Calculated properties

hcp Ag in P63/mmc (+1% biaxial strain in the (0001) plane) was studied in GGA-PBE (remark: without LO-TO splitting), where its highest Γ-point phonon frequency equals 173 1/cm. tetragonal Mo3Ru2Al in P4/mmm (lattice parameters set to Ta3Ru2Al values) was studied in GGA-PBEsol, where its product of resistivity and electron mean free path along the c direction equals 41.83 10⁻¹⁶ Ω m². A 2D sheet of HgSbSe3 was studied in PBEsol+D3, where its calculated bandgap energy equals 0.58 eV. tetragonal Cu2GaBSe4 in I-4 was studied in r²SCAN, where its mh* along the heaviest direction equals 0.89 m_0, its splitting between the top two valence bands at the VBM equals 0.12 eV, its smallest splitting between the lowest and next conduction bands near the conduction band minimum equals 0.66 eV, its smallest energy separation to the next band among states near the valence band maximum equals 0.06 eV and its averaged effective mass of the heavier carrier type (electron or hole) equals 0.80 m_0. Within r2SCAN+U, orthorhombic CoMnFe2O6 in Ibca is found to have an atomic volume of 10.2 Å^3/atom. Within GGA-PBE, cubic PtIn6Ga2O8 in Fm-3m is found to have a calculated bandgap energy of 0.60 eV. In the lab, Sb (R-3m) shows a volume of 29.96 Å³/atom (4 K, diffraction). Sb in P6/mmm was studied in GGA-PBE, where its atomic volume equals 27.5 Å^3/atom. tetragonal PdAu in I41/amd was studied in r²SCAN, where its density equals 15.57 g/cm^3, its atomization energy per atom equals 3.87 eV/atom and its DOS(EF) equals 0.34 per eV per atom.